Computed values

Experimentally, Ba2MgWO6 (Fm-3m) has a bulk modulus of 137 GPa (powder, high-pressure equation of state).
Task: estimate the r2SCAN meta-GGA result for double perovskite Ba2MgWO6 (space group Fm-3m).
Answer: modulus of rigidity (G) 82.1 GPa, elastic modulus 205 GPa, Poisson ratio 0.25, D_calc 7.20 g cm⁻³, K 136 GPa and universal anisotropic index 0.30